First-principles data

Q: What does r²SCAN give for Ir2Te3 (R-3c)?
A: The interband imaginary permittivity ε″ at 0.5 eV is 6.6, the interband imaginary permittivity ε″ at 0.75 eV is 6.1, the interband imaginary permittivity ε″ at 1 eV is 15, the interband imaginary permittivity ε″ at 1.25 eV is 25, the interband imaginary permittivity ε″ at 1.5 eV is 21 and the interband imaginary permittivity ε″ at 2 eV is 17.

Task: estimate the r²SCAN result for CdCN2 (I-42d).
Answer: volume per atom 16.7 A^3/atom
In experiments on CdCN2 (R-3m), the volume is 13.10 Å³/atom (diffraction).

Q: What does r²SCAN give for Zr4AuInC2 (P-6m2)?
A: The wavelength at the reflectance minimum is 480 nm and the R at the reflectance dip is 41 %.

Task: estimate the r²SCAN result for La2Ag3 (Fdd2).
Answer: La 5d projected DOS at the Fermi level (states/eV per La atom) 1.76, La 4f projected DOS at the Fermi level (states/eV per La atom) 0.16 and Ag 4d projected DOS at the Fermi level (states/eV per Ag atom) 0.063

Q: What does r²SCAN give for La2YAl2 (P4/mbm)?
A: The La 5d electron count per atom (filled states) is 2.2, the lanthanum 5d band centre (filled states only, Fermi level at zero) is -1.08 eV, the La 4f electron count per atom (filled states) is 0.1, the lanthanum 4f band centre (filled states only, Fermi level at zero) is -0.66 eV, the Y 4d electron count per atom (filled states) is 1.7 and the yttrium 4d band centre (filled states only, Fermi level at zero) is -1.02 eV.

Task: estimate the r2SCAN and r2SCAN+rVV10 result for In2Te2S (Imm2).
Answer: maximum polar-mode LO frequency ωLO 359 cm-1

Task: estimate the rVV10 result for NiCr2O4 (Fd-3m).
Answer: site-resolved spin magnetic moment of Ni 1.30 μB and site-resolved spin magnetic moment of Cr 2.24 μB
When NiCr2O4 (Fddd) is measured, the ordered moment is 1.83 μB (for Ni, 2 K, neutron powder diffraction) and the ordered moment is 1.49 μB (for Cr, 2 K, neutron powder diffraction).

Task: estimate the r2SCAN+rVV10 result for K2MnTe2 (Ibam).
Answer: largest sphere-integrated spin magnetisation 4.28 μB

Task: estimate the r²SCAN result for LiCl (P63mc).
Answer: Li RMS displacement per axis at 0 K 0.097 Å and Cl RMS displacement per axis at 0 K 0.066 Å

Task: estimate the Meep, on r2SCAN+U with the gap of HSE06 result for LiCuFeSnS4 (I-4) (gap: HSE06, wavelength: 193, period: 100, width: 30, height: 150).
Answer: wire-grid PER at 193 nm 34.4 dB and transmission of the wire grid at 193 nm 28 %

Q: What does r2SCAN+rVV10 shifted to the HSE06 gap give for HgGeBr2 (R3m)?
A: The ordinary-ray index of refraction at a wavelength of 589 nm is 2.78 and the refractive index nc at 589 nm is 2.74.

Task: estimate the r2SCAN with HSE06 band edges result for the point defect At_i in GeAt4O12 (P-1).
Answer: (4+/5+) CTL above the VBM 1.16 eV and (4+/5+) CTL below the CBM 2.15 eV

Q: What does r2SCAN with HSE06 band edges give for the point defect F_O in Mg2GeO4 (Fd-3m)?
A: The (0/+) CTL above the VBM is 4.00 eV, the donor ionization energy (0/+) is 1.22 eV, the acceptor ionization energy (-/0) is 4.65 eV and the (-/0) CTL below the CBM is 0.58 eV.

Q: What does r2SCAN with HSE06 band edges give for the point defect Mg_Na in O3-NaRhO2 (in the growth that favours it most) (remark: further charges may be stable)?
A: The energy of formation for net charge +1 with the electron chemical potential at the VBM is -0.08 eV and the energy of formation for net charge 0 with the electron chemical potential at the VBM is 2.58 eV.

Q: What does r²SCAN give for Bi2SnO5 (Pnma)?
A: The electron effective mass me* along the b direction is 0.38 mₑ, the c-axis electron effective mass is 0.96 mₑ and the electron effective mass along [100] is 4.8 mₑ.

Q: What does GGA-PBEsol give for the RbGdO2 (11-20) surface (R-3m) (5.3 Å film)?
A: The E_vac − E_VBM is 2.84 eV.

Task: estimate the r²SCAN result for CsRuF5 (C2/c).
Answer: energy separation to the next valence band of the same spin 0.00 eV

Q: What does r²SCAN give for HoB3 (Pmc21)?
A: The formation energy from the elements is -0.63 eV atom⁻¹.

Q: What does r2SCAN + spin-orbit coupling give for A15 Ta3Sb (remark: The undoped crystal's own electrons and holes change the coefficient by 10 μV/K or more up to 10²¹ per cm³ at 300 K, up to 10²¹ at 600 K and up to 10²¹ at 900 K, and the second set's often at heavier doping and lower temperature too. Those values hang on the overlap, and on giving electrons and holes the same relaxation time. HSE06 gives these bands no gap)?
A: The intrinsic Seebeck coefficient at room temperature is 6 uV/K, the intrinsic Seebeck coefficient at 600 K is 13 uV/K and the intrinsic Seebeck coefficient at 900 K is 14 uV/K.

Task: estimate the HSE result for K3Li2AuF9 (C2/m).
Answer: calculated Eg (direct) 2.07 eV and calculated band-gap energy (incl. SOC) 2.00 eV

Task: estimate the rev-vdW-DF2 result for Hf3PtSe8 (P1) (-3% biaxial strain in the (001) plane).
Answer: calculated band gap 0.00 eV

Task: estimate the r2SCAN+rVV10 result for Ag3Po2Cl2 (C2/m).
Answer: calculated band-gap energy (incl. SOC) 0.00 eV

Q: What does HSE give for TiV4W (F-43m)?
A: The volume per atom is 14.1 A^3/atom.

Q: What does r2SCAN+rVV10 give for NbSeS (R3m)?
A: The mh (∥ ab) is 2.2 mₑ and the mh* along c is 16 mₑ.